HSE06 predicts that dicobalt boride (Co2B) (space group I4/mcm) has a site-resolved spin magnetic moment of Co of 1.82 μB. Measurements on it find an ordered moment of 0.8 μB (tetragonal CuAl2-type, for Co). r2SCAN0 gives spinel cobalt chromite a site-resolved spin magnetic moment of Co of 2.54 μB and a site-resolved spin magnetic moment of Cr of 2.47 μB. HSEsol predicts that Cu2CoSnS4 (space group I-42m) has a site-resolved spin magnetic moment of Co of 2.45 μB. revPBE+D3 gives Co2Al5 (space group P63/mmc) a site-resolved spin magnetic moment of Co of 0.00 μB.